{"formula": "La3BiSn4O14", "sg": "R-3m", "xc": "r2SCAN meta-GGA", "volume [Å³ per atom]": 14}
{"formula": "monoclinic LiAgO₂", "sg": "#15", "xc": "AM05", "volume [Å³ per atom]": 12}
{"formula": "Ta2TiSi2C5", "sg": "P3m1", "case": "at 20 GPa", "xc": "SevenNet-0 (machine-learned potential)", "volume [Å³ per atom]": 11}
{"formula": "RbNpVBr6", "sg": "P-31c", "xc": "r2SCAN+U+rVV10", "volume [Å³ per atom]": 36}
{"formula": "cubic Sr₁₆Co₇ScNb₈O₄₈", "sg": "#225", "xc": "HSE06 hybrid DFT", "volume [Å³ per atom]": 12}
{"formula": "monoclinic copper(II) tantalate", "sg": "#12", "xc": "r2SCAN+U", "volume [Å³ per atom]": 12}
{"formula": "Co2AlSi2", "sg": "P-3m1", "case": "-1% biaxial strain in the (0001) plane", "xc": "GGA-PBEsol", "volume [Å³ per atom]": 12}
{"formula": "InNbO4", "sg": "P-1", "xc": "GGA-PBEsol", "volume [Å³ per atom]": 11, "measured": "InNbO4 (P2/c): volume = 11.96 Å³/atom (diffraction)"}
{"formula": "tetragonal Sn₅Ge₃O₈", "sg": "#99", "case": "P4mm ordering, 50% unlike pairs", "xc": "rev-vdW-DF2", "volume [Å³ per atom]": 17}
{"formula": "cubic titanium dioxide", "sg": "#224", "xc": "r2SCAN meta-GGA", "volume [Å³ per atom]": 12, "measured": "TiO2 (P42/mnm): volume = 10.41 Å³/atom (diffraction)"}
{"formula": "monoclinic C₁₄H₁₄S₂", "sg": "#14", "xc": "r2SCAN+rVV10", "volume [Å³ per atom]": 10}
{"formula": "tetragonal CaZr₂Ir₂", "sg": "#139", "xc": "r2SCAN meta-GGA", "volume [Å³ per atom]": 22}
{"formula": "orthorhombic Pu₃Ir₄P₄", "sg": "#71", "xc": "r2SCAN meta-GGA", "volume [Å³ per atom]": 18}
{"formula": "cubic manganese nitrate", "sg": "#205", "xc": "r2SCAN+U", "volume [Å³ per atom]": 12, "measured": "volume = 11.85 Å³/atom (diffraction)"}
{"formula": "trigonal Cd₃Hg₃Se₅Te", "sg": "#156", "case": "biaxially strained by -1.5% in the (101̄0) plane", "xc": "r2SCAN+D4+SOC", "volume [Å³ per atom]": 29}
{"formula": "Ge2Si3", "sg": "R3m", "xc": "HSE06 hybrid DFT", "volume [Å³ per atom]": 21}
{"formula": "monoclinic In₆Ga₄As₃P₅Sb₂", "sg": "#8", "xc": "SevenNet-l3i5+D3(BJ) (machine-learned potential)", "volume [Å³ per atom]": 26}
{"formula": "CdS2O7", "sg": "P-1", "xc": "GGA-PBEsol", "volume [Å³ per atom]": 16}
{"formula": "TaMn4Cd", "sg": "F-43m", "xc": "MACE-MPA-0 (machine-learned potential)", "volume [Å³ per atom]": 13}
{"formula": "monoclinic Lu₂ZnPtO₆", "sg": "#12", "xc": "HSE06 hybrid DFT", "volume [Å³ per atom]": 12}
{"formula": "SbOF3", "sg": "P21/c", "xc": "r2SCAN+rVV10", "volume [Å³ per atom]": 13}
{"formula": "rhombohedral La₂Pd₂Cu₁₅", "sg": "#166", "xc": "r2SCAN meta-GGA", "volume [Å³ per atom]": 14}
{"formula": "CdBiO2I", "sg": "I4mm", "xc": "HSE06 hybrid DFT", "volume [Å³ per atom]": 21}
{"formula": "cubic CaCd₃O₄", "sg": "#221", "xc": "r2SCAN+D3(BJ)", "volume [Å³ per atom]": 13}